With an optimally tuned hybrid with spin-orbit coupling, we obtain for SnBa4S4F4 (#121) a calculated VBM–CBM gap of 4.76 eV. With HSE, we obtain for CaN6 (#70) an E_form of -0.06 eV atom⁻¹. As measured, it has a formation enthalpy of 46.15 kJ/mol (thermochemical measurement). Calculations on titanium tantalum carbide (TiTa4C5) (#87) with r²SCAN yield a volume of 10.9 A^3/atom. With GGA-PBEsol, we obtain for P at the Si position (site 1 of 5) in GeSi9 (#8) (1 of 27 replaced) a ΔE_sub of 0.23 eV. With GGA-PBEsol, we obtain for intermetallic La6IrIn2 (#189) a volume of 29.8 A^3/atom. Calculations on potassium copper selenide (K3Cu8Se8) (#123) with r²SCAN+rVV10 yield a net magnetic moment μ of 0.00 μB/atom. With r²SCAN+U, we obtain for α-quartz-type FePO4 a maximum on-site magnetic moment of 3.86 Bohr magnetons, a net magnetization of 0.00 T and an energy gain of the FM state over the most stable alternative spin configuration of -16 meV per magnetic atom. As measured, FePO4 (Pnma) has an ordered moment of 4.15 μB (for Fe, at 2 K, by neutron diffraction, on a powder). Calculations on intermetallic NpNi2 (#227) with r²SCAN yield a maximum on-site magnetic moment of 3.41 Bohr magnetons, a net magnetization of 0.00 T, a spin polarization ratio at the Fermi energy (absolute value) of 0.0 % and an energy gain of the FM state over the most stable alternative spin configuration of -59 meV per magnetic atom. In experiments on NpNi2 (Fd-3m), the saturation moment per atom is 0.333 μB (cubic Laves phase (MgCu2 type), magnetization). With GGA-PBEsol, we obtain for breithauptite (NiSb) (P63/mmc) (-3% uniaxial strain along [0001]) a DOS near E_F (about ±0.2 eV) of 0.543 states/eV per atom, a mean magnitude of the group velocity on the Fermi surface of 5.877 10⁵ m/s, a direction-averaged ω_p of 6.445 eV, an ω_p (basal plane) of 6.748 eV, a c-axis Drude plasma frequency of 5.792 eV and a product of resistivity and electron mean free path, averaged over directions of 8.957 10⁻¹⁶ Ω m². With an independent-particle absorption spectrum (r²SCAN, shifted to HSE06's gap), we obtain for LaAlB2O6 (#148) (gap: HSE06, wavelength: 589, thickness: 500) a calculated energy of the absorption threshold above the fundamental gap of 0.08 eV, a polarization-dependent absorption edge shift of 0.20 eV, a linear absorption coefficient at a wavelength of 589 nm of 0.00 per μm, a maximum theoretical power conversion efficiency (PCE) of a solar absorber layer 500 nm thick of 0.0 % and an Abbe value of 70.5. With HSE, we obtain for BiPdNbO5 (Pm) a calculated VBM–CBM gap of 2.40 eV. With r²SCAN, we obtain for VMnFe4Si2 (P4/mmm) a calculated density of 7.16 g/cc, an energy above the convex hull of competing phases of 44 meV atom⁻¹, a cohesive energy of 4.76 eV atom⁻¹ and a density of states at the Fermi level of 0.39 per eV per atom. Calculations on w-BN (#186) (applied [1-100]–[0001] shear of +4.5%) with GGA-PBEsol yield an incompressibility of 386 GPa. Experiment gives unstrained BN (wurtzite, P63mc) a bulk modulus of 400 GPa (300 K). With r²SCAN+rVV10, we obtain for GeSb2Se3S (#160) a calculated density of 5.56 g/cc, an energy above the convex hull of competing phases of 59 meV atom⁻¹ and a cohesive energy of 3.21 eV atom⁻¹. Calculations on intermetallic TaNbMo2 (#10) with GGA-PBEsol yield a lowest Γ-point phonon frequency excluding acoustic modes (imaginary reported as negative) of 147.7 cm⁻¹, an electron-phonon coupling constant λ of 0.310 and an electron MFP at room temperature of 13.59 nm. With r²SCAN, we obtain for strontium aluminum nitride (Sr3Al2N4) (#52) a net magnetic moment μ of 0.00 μB/atom.